Computed values

orthorhombic LaYbO₃ (space group Pnma) / r2SCAN and HSE06 / ε_s: 29.7; vs experiment: static permittivity = 26 (polycrystal, 97% dense, 295 K, microwave)
BaHfBi₂O₈ (space group C2/m) / r2SCAN+D3(BJ)-ATM (remark: doubtful) / ε_s: 20.0
AlSnO(BO₃) (space group Pnma) / r²SCAN / ε_s: 11.8
Ba(NO3)Cl (space group Pnma) / r²SCAN / ε_s: 8.7
Ca₂WO₅ (space group C2) / r²SCAN / ε_s: 9.3
IrSbTe (space group P2₁3) / r²SCAN / ε_s: 23.3
K2NiF4-type Ca₂SiO₄ (space group I4/mmm) / r2SCAN0 / ε_s: 13.5
CuZn3InS5 (space group P1) / r²SCAN / ε_s: 9.2
Li2ClI (space group I-42d), +3% biaxial strain in the (001) plane, other dimensions held / PBEsol / ε_s: 5.5
GaAsO3 (space group R3m) / LDA / ε_s: 9.9
BiPO₄ (space group Cmcm) / PBEsol / ε_s: 41.2
Rb₃VO(CO₃)(O₂)₂ (space group Cm) / r²SCAN / ε_s: 6.5
KB₂SbO₆ (space group R3̄) / r²SCAN / ε_s: 6.3
Sr₂SnS₃F₂ (space group Pnma) / r²SCAN / ε_s: 10.3
ordered Mg₀.₇₅Cd₀.₂₅Te (space group P4̄3m) / HSEsol / ε_s: 7.8
Pb₂(BO₃)Br (space group P321) / r²SCAN / ε_s: 12.1